Simulation summary

With r2SCAN, we obtain for Ga2 La6 N1 [C2/m] an absorption of a small sphere in water (400 to 700 nm) of 20 μm²/μm³ and an absorption of a small sphere in water (700 to 1350 nm) of 5.2 μm²/μm³.
Calculations on Y-124 (Ba2YCu4O8) with r2SCAN yield a volume of 13 Å³ per atom. Measurements on it find a volume of 13.42 Å³/atom (11 K, diffraction).
With r2SCAN, we obtain for VGe [Cmcm] an elastic constant (C11) of 196 GPa, an elastic constant (C12) of 87.9 GPa, an elastic constant (C13) of 67.5 GPa, an elastic constant (C22) of 278 GPa, an elastic constant (C23) of 9.5 GPa and an elastic constant (C33) of 257 GPa.
With r2SCAN, we obtain for Ag2 S3 Si1 [Cc] (remark: signs depend on the cell's orientation) a Pockels coefficient (r11) of 4.54 pm/V, a Pockels coefficient (r21) of -2.82 pm/V, a Pockels coefficient (r62) of -2.31 pm/V, a Pockels coefficient (r51) of 2.05 pm/V, a Pockels coefficient (r42) of 2.02 pm/V and a Pockels coefficient (r23) of 1.64 pm/V.
With r2SCAN, we obtain for B2 O6 Sc1 Y1 [P-1] a bulk modulus of 178 GPa.
Calculations on Co2MnGe (100) deposited on MgO (100) with r2SCAN+rVV10 with HSE06 band edges (remark: this method failed a lab check: a barrier's change between two metals on one substrate) yield an electron barrier of 2.93 eV and a hole barrier of 3.76 eV.
With r2SCAN, we obtain for CsRb2SiF7 [P4/mbm] a nearest neighbours (Si–F) of 1.69 Å, a nearest neighbours (Rb–F) of 2.86 Å and a nearest neighbours (Cs–F) of 2.93 Å.
With r2SCAN + SOC, we obtain for AuGe2S2 [C2/m] (remark: The undoped crystal's own electrons and holes change the coefficient by 10 μV/K or more up to 10²¹ per cm³ at 300 K, up to 10²¹ at 600 K and up to 10²¹ at 900 K, and the second set's often at heavier doping and lower temperature too. Those values hang on the overlap, and on giving electrons and holes the same relaxation time. r2SCAN can close a real gap. HSE06 gives these bands no gap) a undoped conductivity over relaxation time (third, 300 K) of 12 ×10¹⁸ per Ω m s, a undoped conductivity over relaxation time (third, 600 K) of 11 ×10¹⁸ per Ω m s and a undoped conductivity over relaxation time (third, 900 K) of 10 ×10¹⁸ per Ω m s.
Calculations on La1 Mg2 Sb2 [I4/mmm] with r2SCAN+rVV10 yield an electrons per atom (filled shells, Sb 5p) of 4.3 and a band centre from the Fermi level (filled shells, Sb 5p) of -3.19 eV.
With r2SCAN+rVV10, we obtain for Bi2 Ce1 Rb3 Te6 [C2/m] an electrons per atom (filled shells, Rb 4p) of 6.0, a band centre from the valence band top (filled shells, Rb 4p) of -11.74 eV, an electrons per atom (filled shells, Ce 5d) of 1.7, an electrons per atom (filled shells, Ce 4f) of 1.2, a band centre from the valence band top (filled shells, Ce 4f) of -0.15 eV and an electrons per atom (filled shells, Bi 6s) of 2.0.
With r2SCAN, we obtain for Al7 Zn3 [C2/m] a nearest neighbours (Zn–Al) of 2.77 Å and a nearest neighbours (Al–Al) of 2.80 Å.
With r2SCAN+rVV10, we obtain for single-layer HfSe2 contacted by V (110) (remark: the sheet didn't stay whole) a unrelaxed work of separation of 2.04 J/m², a spacing of 2.03 Å, a work function of the contact of 5.05 eV and a change of vacuum level on adding the sheet of -0.366 eV.